Calculated properties

Task: estimate the r²SCAN result for CuMgP2O7 [C2].
Answer: total magnetic moment per atom 0.00 μB per atom

Task: estimate the r²SCAN result for La$_{2}$Ni$_{4}$Ge$_{3}$As [P4mm, tetragonal].
Answer: intraband plasma frequency 4.21 eV, RMS Fermi velocity 4.32 ×10⁵ m/s, ρ·λ 13.2 ×10⁻¹⁶ Ω m², plasma frequency along the direction where it is lowest 3.77 eV, Drude plasma energy (maximum over directions) 4.97 eV and resistivity–mean free path product along the best axis 11.4 ×10⁻¹⁶ Ω m²

Q: What does r²SCAN with HSE06 band edges give for Th on Rb's site in Rb4ThMo4O16 [C2/c] (site 8f at 0.11 0.25 0.21) (remark: further charges may be stable)?
A: The zero-phonon energy for hole capture at a centre of charge +2 is 3.61 eV, the Franck-Condon shift d$_{FC}$ for capture of a hole by a center of charge +2 is 1.28 eV, the average phonon energy ⟨ħω⟩ for hole trapping at a defect of charge +2 is 65 meV, the classical hole capture barrier (q = +2) is 1.05 eV, the vertical emission energy for radiative hole capture by the +2 state is 2.33 eV and the emission FWHM at room temperature for hole capture in charge state +2 is 0.74 eV.

Task: estimate the r²SCAN+rVV10 result for amorphous Si95Ca5 oxynitride with 52% N (remark: a learned potential made the glass).
Answer: minimum thermal conductivity at room temperature (Cahill-Pohl model) 1.4 W m-1 K-1, high-temperature k$_{min}$ from the Cahill model 2.0 W m-1 K-1, longitudinal speed of sound 8.52 km s⁻¹ and shear wave velocity 4.94 km s⁻¹

Q: What does r²SCAN give for Ba$_{2}$ZnO$_{3}$ [C2/c, monoclinic]?
A: The largest phonon frequency in the Brillouin zone is 613 cm^-1, the frequency of the highest longitudinal optical (LO) mode at the Γ point is 613 cm^-1, the arithmetic mean of the phonon frequencies is 224 cm^-1, the Debye temperature from the first moment of the phonon density of states is 430 K, the largest phonon band gap is 71 cm^-1 and the E$_{ZPE}$ is 41.7 meV/atom.

Task: estimate the r²SCAN result for Sr2InSn3 [Cm].
Answer: mean Bader basin volume V$_{Bader}$ of Sr 21.6 Å^3, mean Bader basin volume V$_{Bader}$ of In 32.4 Å^3 and mean Bader basin volume V$_{Bader}$ of Sn 36.8 Å^3

Q: What does r²SCAN+U give for AgCoIrF$_{6}$ [P$\bar{3}$1c, trigonal]?
A: The √⟨u_c²⟩ of F at 298 K is 0.168 Å and the rms displacement of F perpendicular to c at 298 K is 0.132 Å.

Task: estimate the r²SCAN+U result for Co$_{3}$(P$_{2}$O$_{7}$)$_{2}$ [P2$_{1}$/c, monoclinic].
Answer: ΔE$_{f}$ -2.03 eV per atom

Q: What does r²SCAN give for KRh$_{2}$SbAs [I4mm, tetragonal]?
A: The perceptual lightness L* is 73, the colour parameter a* is -8, the CIELAB b* is 2 and the C* is 9.

Task: estimate the G0W0+BSE result for cubic magnesium dioxide (biaxial ε$_{∥}$ = -2%, (001) plane).
Answer: binding energy of the first direct exciton 3.333 eV, photon energy of the first optically allowed exciton resonance 7.747 eV and n$_{BSE}$(589 nm) 1.639

Task: estimate the r²SCAN result for LaAg$_{4}$ZnAl$_{2}$ [R$\bar{3}$m, rhombohedral].
Answer: unsigned quadrupole coupling constant (QCC) of Zn 1.97 MHz, highest-frequency Zn NQR line 0.591 MHz, principal EFG component V$_{zz}$ at the Al site 0.71 ×10²¹ V/m², aluminum electric field gradient (EFG) asymmetry parameter 0.00, unsigned quadrupole coupling constant (QCC) of Al 2.51 MHz and highest-frequency Al NQR line 0.753 MHz

Task: estimate the r²SCAN result for Ba$_{3}$Ga$_{2}$ [Cmmm, orthorhombic] (remark: metallic, and in good metals electrons carry most of the heat).
Answer: bulk/shear modulus ratio 1.92, speed of sound (longitudinal) 2.57 km s⁻¹, transverse sound velocity 1.42 km s⁻¹, average sound velocity 1.59 km s⁻¹, Debye temperature T$_{D}$ 138 K and theoretical minimum κ$_{L}$ 0.26 W m-1 K-1

Task: estimate the r²SCAN result for ScMoB3 [Cmcm].
Answer: mean Bader basin volume V$_{Bader}$ of Sc 8.7 Å^3, mean Bader basin volume V$_{Bader}$ of Mo 13.4 Å^3 and mean Bader basin volume V$_{Bader}$ of B 9.2 Å^3

Task: estimate the r²SCAN result for Rb$_{2}$MnSe$_{3}$ [Cmcm, orthorhombic].
Answer: volume per atom 31.3 Å³ per atom

Q: What does r²SCAN+rVV10 shifted to the HSE06 gap give for Sr$_{2}$CaUP$_{4}$ [P2/m, monoclinic]?
A: The refractive index for 589 nm light polarised parallel to the b-axis is 3.38, the refractive index (589 nm, 49° from c) is 3.52 and the refractive index at 589 nm for light polarized at 30° to a is 4.18.

Task: estimate the r²SCAN+rVV10 with HSE06 band edges result for an Y-on-Cu antisite in BaYCuSe$_{3}$ [Cmcm, orthorhombic] (at the defect's most favorable μ limit) (remark: further charges may be stable).
Answer: E$_{form}$ at the VBM (q = +2) 0.84 eV, E$_{form}$ at the VBM (q = +1) 2.47 eV and E$_{form}$ at the VBM (q = 0) 4.21 eV

Q: What does r²SCAN+rVV10 give for C$_{15}$H$_{10}$BrClO$_{2}$S [P$\bar{1}$, triclinic]?
A: The per-atom electron population of the occupied S(3p) states is 2.7, the normalized first moment of the occupied S 3p projected density of states about the VBM is -5.02 eV, the per-atom electron population of the occupied Br(4p) states is 5.0, the normalized first moment of the occupied Br 4p projected density of states about the VBM is -2.47 eV, the per-atom electron population of the occupied Cl(3p) states is 5.1 and the normalized first moment of the occupied Cl 3p projected density of states about the VBM is -2.96 eV.

Q: What does r²SCAN+rVV10 with HSE06 band edges give for Mg on the Mo site in molybdenite (moly disulfide) [P6$_{3}$/mmc, hexagonal] (at the defect's most favorable μ limit) (remark: further charges may be stable)?
A: The E$_{form}$ at the VBM (q = +1) is 4.37 eV, the E$_{form}$ at the VBM (q = 0) is 3.93 eV, the E$_{form}$ at the VBM (q = -1) is 4.26 eV and the E$_{form}$ at the VBM (q = -2) is 5.15 eV.

Task: estimate the PBEsol result for delafossite ScCuO2 [R-3m] (+1.5% biaxial strain in the (11-20) plane).
Answer: minimum optical phonon frequency ω$_{min}$ at the Γ point (imaginary modes negative) 135.1 cm^-1

Q: What does rigid-ion Morse (force field) give for SrCa$_{3}$Ge$_{4}$O$_{12}$ [Pm, monoclinic] (remark: doubtful)?
A: The volume per atom is 10.7 Å³ per atom.

Q: What does r²SCAN+D4 give for CsCl-type IrAl?
A: The ΔE$_{f}$ is -1.05 eV per atom.
When IrAl (Pm-3m) is measured, the formation enthalpy is -185.5 kJ/mol (powder, direct synthesis calorimetry).

Task: estimate the r²SCAN result for Au5In2Ga [P1].
Answer: imaginary dielectric function ε$_{2}$ (interband only) at 3 eV 7.8 and imaginary dielectric function ε$_{2}$ (interband only) at 5 eV 4.4

Q: What does r²SCAN+rVV10 give for Bi (0001) [R$\bar{3}$m] on a K$_{3}$Sb (0001) [P6$_{3}$/mmc] substrate?
A: The d$_{min}$ (film–substrate) is 3.45 Å and the interface dipole is 1.86 eV.

Q: What does r²SCAN+D3(BJ) give for the (010) surface of Sr3SiCl2 [Immm] (13.2 Å film)?
A: The CBM depth below vacuum is 1.27 eV.

Task: estimate the r²SCAN result for Zr$_{2}$Ni [C2/m, monoclinic].
Answer: incompressibility 116 GPa
Measurements on Zr2Ni (CuAl2 (C16) type, I4/mcm) find a bulk modulus of 119 GPa (extrapolated to 0 K).

Task: estimate the HSE06 result for Rb$_{3}$Sc$_{2}$InS$_{6}$ [C2/m, monoclinic].
Answer: calculated lowest direct bandgap 3.10 eV and calculated fundamental gap including spin–orbit effects 2.78 eV

Q: What does r²SCAN+U give for TiNb$_{2}$O$_{3}$ [P4/mmm, tetragonal]?
A: The G is 146 GPa and the Young's modulus E is 367 GPa.

Task: estimate the PBEsol result for BaNiCuSi [P$\bar{6}$m2, hexagonal].
Answer: ΔE$_{f}$ -0.37 eV per atom

Task: estimate the r²SCAN result for LuGeO$_{3}$Cl [C2/m, monoclinic].
Answer: unsigned quadrupole coupling constant (QCC) of Ge 38.9 MHz, highest-frequency Ge NQR line 6.03 MHz, principal EFG component V$_{zz}$ at the Cl site 1.01 ×10²¹ V/m², chlorine electric field gradient (EFG) asymmetry parameter 0.67, unsigned quadrupole coupling constant (QCC) of Cl 1.99 MHz and highest-frequency Cl NQR line 1.07 MHz

Q: What does r²SCAN give for cobalt diantimonide [P2$_{1}$/c, monoclinic]?
A: The density is 8.32 g/cc, the energy relative to competing phases is 107 meV/atom, the cohesive energy per atom is 3.29 eV per atom and the electronic density of states at the Fermi level N(E$_{F}$) is 0.37 per eV per atom.
Experiment gives CoSb2 (arsenopyrite, P21/c) a density of 8.37 g/cm³ (298 K).

Task: estimate the r²SCAN result for ThIr [Cmcm, orthorhombic].
Answer: perceptual lightness L* 79, colour parameter a* 1, CIELAB b* -1 and C* 1

Task: estimate the r²SCAN+rVV10 result for Rb$_{3}$CeEr$_{2}$S$_{6}$ [C2/m, monoclinic].
Answer: electron effective mass m* 0.70 mₑ